Calculated properties

At the an independent-particle absorption spectrum (r²SCAN, shifted to HSE06's gap) level, Rb₂GeF₆ [P3̄m1, no. 164] (gap: HSE06, wavelength: 589, thickness: 500) (remark: on HSE06's gap) shows an optical absorption coefficient α at 589 nm of 0.00 per μm, a theoretical maximum solar cell efficiency for a film 500 nm thick of 0.0 %, a n at 589 nm of 1.45, a double refraction for 589 nm light of 0.010 and an Abbe number of 114.0. Experimentally, Rb2GeF6 (phase not stated) has a refractive index of 1.3898 (at 589 nm, least principal value).

At the PBE level, Li₂WO₄ [I4̄, no. 82] shows a volume of 14.1 Å3/atom. In experiments on Li2WO4 (C2/c), the volume is 10.36 Å³/atom (diffraction).